{"formula": "Ti2NbBi", "sg": "P4/mmm", "xc": "r2SCAN", "states at the Fermi level [per eV per atom]": 0.70}
{"formula": "Li₆OTe₂", "sg": "P-3m1", "xc": "PBEsol", "calculated smallest direct gap [eV]": 1.534}
{"formula": "Cs2Hg2SnCl4", "sg": "I4/mmm", "xc": "r2SCAN+rVV10", "interband ε2 (0.5 eV)": 7.5, "interband ε2 (0.75 eV)": 1.2, "interband ε2 (1 eV)": 0.33, "interband ε2 (1.25 eV)": 0.12, "interband ε2 (1.5 eV)": 0.05, "interband ε2 (2 eV)": 0.01}
{"formula": "RbAg2TaCl8", "sg": "P-1", "xc": "r2SCAN+rVV10", "nearest neighbours (Ta–Cl) [Å]": 2.35, "nearest neighbours (Ag–Cl) [Å]": 2.52, "nearest neighbours (Rb–Cl) [Å]": 3.23}
{"formula": "Np₂H₂TeS", "sg": "P-3m1", "xc": "r2SCAN", "net magnetic moment [μB per atom]": 0.00}
{"formula": "Ag₃PS₄", "sg": "Pmn2₁", "case": "(010)-oriented surface, 2 S termination above 2 Ag", "xc": "r2SCAN", "tensile surface stress averaged over directions [N/m]": 0.2}
{"formula": "CH₂N₄", "sg": "P1", "case": "P = 6 GPa", "xc": "HSE06+D3(BJ)", "lowest optical phonon at the zone centre (negative if imaginary) [cm⁻¹]": 148.8}
{"formula": "Cs₂PtI₂Br₂", "sg": "Pmm2", "xc": "HSE06", "calculated smallest direct gap [eV]": 2.802, "hole mass (harmonic mean over directions) [m_e]": 2.943}
{"formula": "murdochite-type PbCu₆O₈", "case": "element: Cu", "xc": "PBEsol+U+V (U and V by linear response)", "largest moment of an atom by PBEsol+U+V [μB]": 0.66}
{"formula": "AlBiO₃", "sg": "C2/m", "case": "-1% biaxial strain parallel to (001)", "xc": "SevenNet-0 (machine-learned potential)", "energy relative to the unstrained cell [meV/atom]": 1.067, "mean in-plane stress, positive in tension [GPa]": -1.350}
{"formula": "SrCu2(TeO3)2Cl2", "sg": "P21", "xc": "r2SCAN", "mean on site force constant (Sr) [N/m]": 83, "mean on site force constant (Cu) [N/m]": 203, "mean on site force constant (Te) [N/m]": 453, "mean on site force constant (Cl) [N/m]": 51, "mean on site force constant (O) [N/m]": 216}
{"formula": "V₃Cu", "sg": "Cmmm", "xc": "r2SCAN", "superconducting temperature at other mu star (0.10) [K]": 6.2, "superconducting temperature at other mu star (0.16) [K]": 2.7}
{"formula": "ErZnTl", "sg": "P6₃/mmc", "case": "(11-24)-oriented surface, ErZnTl termination above ErZnTl", "xc": "r2SCAN", "surface energy [J/m²]": 1.05}
{"formula": "K₄Na₂TeO₆", "sg": "P2₁/c", "xc": "r2SCAN+rVV10", "density [g/cm³]": 3.61, "energy above competing phases [meV/atom]": -27, "cohesive energy [eV/atom]": 3.62}
{"formula": "In₂ZrCl₆", "sg": "P-31m", "case": "P = 1.5 GPa", "xc": "vdW-DF-cx", "volume [Å³ per atom]": 27.9}
{"formula": "Pa-3 RuTe₂ (100)/P6₃/mmc BaAgP (10-10) interface", "xc": "r2SCAN+rVV10", "work of separation [J/m²]": 0.834, "shortest distance across [Å]": 2.82, "interface dipole [eV]": 1.01}
{"formula": "ilmenite ZnSnO₃", "case": "(11-20)-oriented surface, d_slab = 10.6 Å", "xc": "PBEsol", "remark": "doubtful: the cell isn't fully relaxed", "calculated smallest direct gap [eV]": 1.368, "expt.": "bulk ZnSnO3 (R-3): optical gap 3.7 eV (at an unstated temperature, by optical absorption)"}
{"formula": "VNiH₃", "sg": "Cmcm", "xc": "r2SCAN", "spin polarisation of the current, negative for the minority spin [%]": 0.00, "lowest plasma frequency of any direction [eV]": 1.59, "highest plasma frequency of any direction [eV]": 1.91, "resistivity times mean free path [10⁻¹⁶ Ω m²]": 25.9, "resistivity times mean free path, along the best axis [10⁻¹⁶ Ω m²]": 24.2, "resistivity times mean free path, along the worst axis [10⁻¹⁶ Ω m²]": 27.4}
{"formula": "MgSnPAs", "sg": "Cc", "xc": "PBEsol", "mean electron effective mass [electron masses]": 0.09}
{"formula": "Sr2Ag(AsO4)2", "sg": "C2/m", "xc": "r2SCAN", "hole mass (along b) [m_e]": 2.3, "hole mass (at 2° from a) [m_e]": 3.4, "hole mass (at 2° from the normal to the ab plane) [m_e]": 41}
{"formula": "Ba₃Ga₄", "sg": "Immm", "xc": "r2SCAN", "mean Bader charge (Ba) [e]": 1.14, "mean Bader charge (Ga) [e]": -0.86}
{"formula": "C₁₆H₁₇NSi", "sg": "P2₁/m", "xc": "r2SCAN+rVV10", "electron mass (at 12° from the normal to the ab plane) [m_e]": 1.2, "electron mass (at 12° from a) [m_e]": 2.1, "electron mass (along b) [m_e]": 2.7}
{"formula": "CsNbOF4", "sg": "C2", "xc": "rev-vdW-DF2", "calculated band gap [eV]": 4.61}
{"formula": "Pb3TiO5", "sg": "Pmmn", "xc": "r2SCAN", "electronic permittivity": 5.68, "lowest optical vibration at Γ [cm⁻¹]": 27, "highest vibration at Γ, with the longitudinal shift [cm⁻¹]": 848}